Computed values

Co2VSn (space group Fm-3m) was studied in DFT-r2SCAN, where its magnetisation μ_0M equals 0.66 T and its spin polarisation P(E_F) equals 100 %. In experiments on Co2VSn (Fm-3m), the saturation moment per atom is 0.3 μB (L2_1).
Within DFT-r2SCAN, KEuFeH6 (space group F-43m) is found to have a magnetisation μ_0M of 0.67 T.
AcCrMoO6 (space group P312) was studied in r2SCAN+U, where its magnetisation μ_0M equals 0.28 T.
Within DFT-r2SCAN, Na3GaCr2Se6 (space group C2/m) is found to have a magnetisation μ_0M of 0.28 T.
La2MgNi9 (space group R3m) was studied in DFT-r2SCAN, where its magnetisation μ_0M equals 0.14 T and its spin polarisation P(E_F) equals -48 %.
Within DFT-r2SCAN, HfAu2Zn (space group P4/mmm) is found to have a magnetisation μ_0M of 0.11 T and a spin polarisation P(E_F) of 21 %.
Within r2SCAN+U, BaV4O8 (space group C2/m) is found to have a magnetisation μ_0M of 0.37 T.
Within r2SCAN+U, VO2 (space group C2/m) is found to have a magnetisation μ_0M of 0.34 T.
Within DFT-r2SCAN, HfCoRu2C (space group P4/mmm) is found to have a magnetisation μ_0M of 0.21 T and a spin polarisation P(E_F) of -45 %.
Within DFT-r2SCAN, Ba8In2Si (space group C2/m) is found to have a magnetisation μ_0M of 0.047 T and a spin polarisation P(E_F) of 83 %.
Within DFT-r2SCAN, Sc3ZrRh (space group C2/m) is found to have a magnetisation μ_0M of 0.046 T and a spin polarisation P(E_F) of 11 %.
Within DFT-r2SCAN, Ni3Cu (space group Pnma) is found to have a magnetisation μ_0M of 0.51 T and a spin polarisation P(E_F) of -68 %.
Am2Br5 (space group P21/m) was studied in r2SCAN+rVV10, where its magnetisation μ_0M equals 0.69 T and its spin polarisation P(E_F) equals 100 %.
GdRh3B2 (space group P6/mmm) was studied in DFT-r2SCAN, where its magnetisation μ_0M equals 1.08 T and its spin polarisation P(E_F) equals -8 %. Experiment gives GdRh3B2 (P6/mmm) a saturation moment per atom of 1.283 μB.
BaLaIrO6 (space group P312) was studied in DFT-r2SCAN, where its magnetisation μ_0M equals 0.15 T and its spin polarisation P(E_F) equals 100 %.
Within r2SCAN+U+rVV10, KCaMnBr6 (space group P-31c) is found to have a magnetisation μ_0M of 0.16 T and a spin polarisation P(E_F) of 100 %.